The electron affinity of lithium is 0.62 eV. In the gas phase, yttrium has an electron affinity of 0.31 eV as a free atom. The electron affinity of xenon is not positive, as its atom forms no stable anion. The electron affinity of indium is 0.38 eV. In the gas phase, scandium has an electron affinity of 0.18 eV as a free atom. Rhenium has an electron affinity of 0.060 eV.